| Formula | Symmetry | Case | Method | Remark | Result | lab value |
|---|---|---|---|---|---|---|
| Ni₂KSe₂ | I4/mmm, #139 | external pressure of 8 GPa | PBEsol+DMFT | - | electronic specific heat coefficient 15.010 mJ/(mol K²) | Ni2KSe2 (I4/mmm): Sommerfeld coefficient 44 mJ/(mol K²) (with a mass enhanced only at low temperatures, from 2 to 10 K, by heat capacity, on a powder) |
| TiNiPdPt | I-4m2 | - | r²SCAN | - | E above hull 87 meV/atom; cohesive energy Ec 5.41 eV per atom; DOS(EF) 0.56 per eV per atom; bare Sommerfeld coefficient 5.32 mJ/(mol K²); calculated density 12.2 g/cm³; formation energy with SOC -0.626 eV per atom | - |
| Cs2Li3I5 | C2/m | - | r2SCAN+rVV10 | - | isochoric heat capacity CV at T = 50 K 150 J/(mol K); isochoric heat capacity CV at T = 100 K 196 J/(mol K); isochoric heat capacity CV at T = 200 K 230 J/(mol K); isochoric heat capacity CV at T = 298 K 240 J/(mol K); isochoric heat capacity CV at T = 600 K 247 J/(mol K); isochoric heat capacity CV at T = 1000 K 248 J/(mol K) | - |
| BiPd₈Mn₂ | C2/m, #12 | - | r²SCAN | - | E above hull 17 meV/atom; cohesive energy Ec 4.11 eV per atom; DOS(EF) 0.34 per eV per atom; bare Sommerfeld coefficient 8.7 mJ/(mol K²); calculated density 11.22 g/cm³; formation energy with SOC -0.309 eV per atom | - |
| Cd5SeS4 | R3m | - | r2SCAN+rVV10 | - | isochoric heat capacity CV at T = 50 K 92 J/(mol K); isochoric heat capacity CV at T = 100 K 158 J/(mol K); isochoric heat capacity CV at T = 200 K 216 J/(mol K); isochoric heat capacity CV at T = 298 K 233 J/(mol K); isochoric heat capacity CV at T = 600 K 245 J/(mol K); isochoric heat capacity CV at T = 1000 K 248 J/(mol K) | - |
| SrCaFeP₂O₈ | P1̄, #2 | - | r2SCAN+U | - | isochoric heat capacity CV at T = 50 K 39 J/(mol K); isochoric heat capacity CV at T = 100 K 101 J/(mol K); isochoric heat capacity CV at T = 200 K 179 J/(mol K); isochoric heat capacity CV at T = 298 K 224 J/(mol K); isochoric heat capacity CV at T = 600 K 286 J/(mol K); isochoric heat capacity CV at T = 1000 K 308 J/(mol K) | - |
| Li2Ag4InGa | P4/mmm | - | r²SCAN | - | E above hull 0.0 meV/atom; cohesive energy Ec 2.69 eV per atom; DOS(EF) 0.27 per eV per atom; bare Sommerfeld coefficient 5.12 mJ/(mol K²); calculated density 7.83 g/cm³ | - |
| I | Immm, #71 | - | r2SCAN+rVV10 | - | cohesive energy Ec 1.37 eV per atom; DOS(EF) 0.47 per eV per atom; bare Sommerfeld coefficient 1.34 ×10⁻⁴ k_B/K per atom; calculated density 5.24 g/cm³; formation energy with SOC 0.067 eV per atom | I (orthorhombic, Cmce): density 4.94 g/cm³ (293 K); I2 (Cmce): cohesive energy 213.68 kJ/mol (298 K) |
| MoTa₂Sr₃O₉ | P3̄m1, #164 | - | r2SCAN+U | - | E above hull 84 meV/atom; DOS(EF) 0.12 per eV per atom; bare Sommerfeld coefficient 4.3 mJ/(mol K²); calculated density 7.24 g/cm³; formation energy with SOC -3.117 eV per atom | - |
| Y₂Te₃ | C2/m, #12 | - | r2SCAN+rVV10 | - | isochoric heat capacity CV at T = 50 K 59.5 J/(mol K); isochoric heat capacity CV at T = 100 K 99.0 J/(mol K); isochoric heat capacity CV at T = 200 K 117.5 J/(mol K); isochoric heat capacity CV at T = 298 K 121.5 J/(mol K); isochoric heat capacity CV at T = 600 K 124.0 J/(mol K); isochoric heat capacity CV at T = 1000 K 124.5 J/(mol K) | - |
| ZnMnGa4Se8 | P-4 | - | r2SCAN+rVV10 | - | lattice vibrational entropy at 50 K 66 J/(mol K); lattice vibrational entropy at 100 K 183 J/(mol K); lattice vibrational entropy at 200 K 371 J/(mol K); lattice vibrational entropy at 298 K 498 J/(mol K); lattice vibrational entropy at 600 K 735 J/(mol K); lattice vibrational entropy at 1000 K 911 J/(mol K) | - |
| amorphous Si–B–O–N (33.5 at.% Si, 5.9 at.% B, 30.3 at.% O and 30.3 at.% N) | - | - | r2SCAN+rVV10 | a learned potential made the glass | lattice vibrational entropy at 300 K 1.35 k_B per atom; zero-point energy 113 meV/atom | - |
| In₂Au₃Pd₃ | Pmmm, #47 | uniaxially strained by -1% along [001] | PBEsol+DMFT | - | electronic specific heat coefficient 5.720 mJ/(mol K²) | - |
| CuPtHfSc | F4̄3m, #216 | - | r²SCAN | - | E above hull 69 meV/atom; cohesive energy Ec 5.70 eV per atom; DOS(EF) 0.65 per eV per atom; bare Sommerfeld coefficient 6.16 mJ/(mol K²); calculated density 11.48 g/cm³; formation energy with SOC -0.716 eV per atom | - |
| NiCo₃ | Pm3̄m, #221 | - | PBEsol+DMFT | - | electronic specific heat coefficient 75.52 mJ/(mol K²) | - |
| IrCo₅Ti₆ | Immm, #71 | - | PBEsol+DMFT | - | electronic specific heat coefficient 62.28 mJ/(mol K²) | - |
| Pd₆Mg₂Te | P6̄2m, #189 | - | r²SCAN | - | E above hull 102 meV/atom; cohesive energy Ec 3.80 eV per atom; DOS(EF) 0.27 per eV per atom; bare Sommerfeld coefficient 5.76 mJ/(mol K²); calculated density 9.25 g/cm³; formation energy with SOC -0.422 eV per atom | - |
| AuPt₂Ti₃ | P4/mmm, #123 | fixed Sc₃Pt₂Au cell | PBEsol+DMFT | - | electronic specific heat coefficient 35.082 mJ/(mol K²) | - |
| Ru₅Ta₃ | Cmmm, #65 | - | r²SCAN | - | E above hull 39 meV/atom; cohesive energy Ec 7.28 eV per atom; DOS(EF) 0.57 per eV per atom; bare Sommerfeld coefficient 10.80 mJ/(mol K²); calculated density 14.34 g/cm³; formation energy with SOC -0.368 eV per atom | - |
| Sn₂GaNb₅ | I4/mcm, #140 | - | r²SCAN | - | E above hull 0.0 meV/atom; cohesive energy Ec 5.50 eV per atom; DOS(EF) 0.55 per eV per atom; bare Sommerfeld coefficient 10.40 mJ/(mol K²); calculated density 8.73 g/cm³; formation energy with SOC -0.312 eV per atom | - |
| Mo₂W₂Ta | I4/mmm, #139 | - | PBEsol+DMFT | - | electronic specific heat coefficient 4.205 mJ/(mol K²) | - |
| CuPt₃Sc₃Ge₂ | P6̄2m, #189 | - | r²SCAN | - | E above hull 22 meV/atom; cohesive energy Ec 5.57 eV per atom; DOS(EF) 0.43 per eV per atom; bare Sommerfeld coefficient 9.18 mJ/(mol K²); calculated density 10.31 g/cm³; formation energy with SOC -1.028 eV per atom | - |
| amorphous C:H (51 at.% C and 49 at.% H, ρ = 1.626 g/cm³) | - | - | r2SCAN+rVV10 | a learned potential made the glass | lattice vibrational entropy at 300 K 0.710 k_B per atom; zero-point energy 236 meV/atom | - |
| MgTe | Pmmn, #59 | - | r2SCAN+rVV10 | - | lattice vibrational entropy at 50 K 16.2 J/(mol K); lattice vibrational entropy at 100 K 34.0 J/(mol K); lattice vibrational entropy at 200 K 60.8 J/(mol K); lattice vibrational entropy at 298 K 79.0 J/(mol K); lattice vibrational entropy at 600 K 112.8 J/(mol K); lattice vibrational entropy at 1000 K 138.0 J/(mol K) | MgTe (phase not stated): standard entropy 74.48 J/(mol K) (298.15 K) |